Computed values

r2SCAN run on Mo3PdN [Pm-3m] finished: mean atomic volume = 13.6 Å³ per atom
r2SCAN run on CoRh [P4/mmm] finished: mean atomic volume = 12.7 Å³ per atom
r2SCAN run on ScAg3As2O8 [C2/m] finished: mean atomic volume = 13.4 Å³ per atom
r2SCAN run on Ca2Ru2As2N [C2/m] finished: mean atomic volume = 18.0 Å³ per atom
r2SCAN run on CaAgP [Pnma] finished: mean atomic volume = 20.0 Å³ per atom; vs expt.: CaAgP (P-62m): volume 19.93 Å³/atom (diffraction)
r2SCAN run on GaF3 [Fd-3m] finished: mean atomic volume = 15.9 Å³ per atom; vs expt.: GaF3 (R-3c): volume 11.77 Å³/atom (293 K, diffraction)
HSE06 run on RuIr5 [Cmmm] finished: mean atomic volume = 13.8 Å³ per atom
HISS run on GaAl3PAs3 [Pmm2] finished: mean atomic volume = 22.0 Å³ per atom
r²SCAN+U run on Cu11O2(AsO4)6 [P-1] finished: mean atomic volume = 11.4 Å³ per atom
r2SCAN run on Ti2GaC [R3m] finished: mean atomic volume = 13.6 Å³ per atom
MS0 run on Mg2YPt2 [I4/mmm] finished: mean atomic volume = 19.7 Å³ per atom
r2SCAN run on NaPd3H4 [Pbam] finished: mean atomic volume = 9.7 Å³ per atom
r²SCAN+rVV10 run on CuNiSb [P4/nmm] finished: mean atomic volume = 15.1 Å³ per atom
HSE06 run on Cs4AuCl3 [Pm-3m] finished: mean atomic volume = 45.3 Å³ per atom
r²SCAN+rVV10 run on Rb3AgSe2 [R-3c] finished: mean atomic volume = 38.6 Å³ per atom
MS-PBEl run on SrAgP [P-6m2] finished: mean atomic volume = 24.1 Å³ per atom; vs expt.: SrAgP (P63/mmc): volume 23.09 Å³/atom (diffraction)